{"compound": "Li2AuGe", "space_group": "#216", "method": "rSCAN", "calculated band gap [eV]": 0.00}
{"compound": "α-cesium bifluoride", "space_group": "#140", "method": "HSE06@PBE", "calculated band gap [eV]": 8.75}
{"compound": "PbGeO3", "space_group": "R-3", "method": "hybrid DFT (HSE06)", "calculated band gap [eV]": 3.99, "observed": "PbGeO3 (phase not stated): optical gap 3.94 eV (powder, nanostructure, flower-like microstructures of nanorods 100-300 nm wide, optical absorption edge)"}
{"compound": "chalcopyrite magnesium silicon phosphide", "system": "start: r²SCAN", "method": "GW (G0W0@r²SCAN)", "calculated band gap [eV]": 2.34, "observed": "band gap 2.34 eV (chalcopyrite, UV-vis-NIR transmittance)"}
{"compound": "strontium germanate", "space_group": "#194", "method": "DD-r²SCANH with spin-orbit coupling", "calculated band gap [eV]": 5.39, "observed": "SrGeO3 (cubic perovskite, Pm-3m): band gap 2.7 eV"}
{"compound": "omega-Zr", "space_group": "P6/mmm", "method": "DFT (PBEsol)", "calculated band gap [eV]": 0.00, "observed": "band gap 0 eV (ω, a metal, no gap)"}
{"compound": "Na2CuBN2", "space_group": "#164", "method": "hybrid DFT (HSE06)", "calculated band gap [eV]": 2.48}
{"compound": "3R-Lu2CCl2", "system": "start: r²SCAN", "method": "GW (G0W0@r²SCAN)", "calculated band gap [eV]": 1.93}
{"compound": "NaNCO", "space_group": "#160", "method": "HSE06@PBE", "calculated band gap [eV]": 5.95}
{"compound": "NaInAl2S4", "space_group": "P4/mcc", "method": "DFT (r2SCAN)", "calculated band gap [eV]": 0.77}
{"compound": "Rb3Cu2Ti2Cl13", "space_group": "#25", "method": "hybrid DFT (HSE06)", "calculated band gap [eV]": 1.18}
{"compound": "NaSiO2(OH)", "space_group": "P1", "method": "hybrid DFT (HSE06)", "calculated band gap [eV]": 6.57}
{"compound": "LiTlO2", "space_group": "#166", "method": "DFT (r2SCAN)", "calculated band gap [eV]": 1.22}
{"compound": "inverse perovskite lithium barium fluoride", "system": "+3% uniaxial strain along [001], other dimensions held", "method": "HSE06@PBE", "calculated band gap [eV]": 8.67, "observed": "unstrained LiBaF3 (Pm-3m): band gap 9.8 eV"}
{"compound": "delafossite copper aluminum oxide", "space_group": "#166", "system": "at 16 GPa", "method": "vdW-DF", "calculated band gap [eV]": 2.09}
{"compound": "zinc-blende AlAs", "space_group": "F-43m", "system": "+0.5% uniaxial strain along [001]", "method": "GW (G0W0@PBE)", "calculated band gap [eV]": 2.00, "observed": "unstrained AlAs (F-43m): band gap 2.17 eV (300 K, indirect)"}
{"compound": "thorium oxysulfide", "space_group": "#129", "method": "hybrid DFT (HSE06)", "calculated band gap [eV]": 2.05, "observed": "optical gap 2.22 eV (at an unstated temperature, by optical absorption, on a single crystal)"}
{"compound": "CrNpO6", "space_group": "#84", "method": "DFT (PBEsol)", "calculated band gap [eV]": 0.00}
{"compound": "Th2SiN4", "space_group": "#70", "method": "hybrid DFT (HSE06)", "calculated band gap [eV]": 1.96}
{"compound": "GeTe", "space_group": "R-3m", "method": "HSEsol", "calculated band gap [eV]": 0.11, "observed": "GeTe (amorphous): optical gap 0.7 eV (amorphous)"}
{"compound": "Sr2SnCl6", "space_group": "Immm", "method": "hybrid DFT (HSE06)", "calculated band gap [eV]": 4.50}
{"compound": "Ga3AlP4", "space_group": "#115", "method": "HSE06@PBE", "calculated band gap [eV]": 2.24}
{"compound": "potassium dimolybdate", "space_group": "#14", "method": "DFT (r2SCAN)", "calculated band gap [eV]": 2.69}
{"compound": "Cs2HgSiTe4", "space_group": "#121", "method": "r²SCAN+rVV10", "calculated band gap [eV]": 1.18}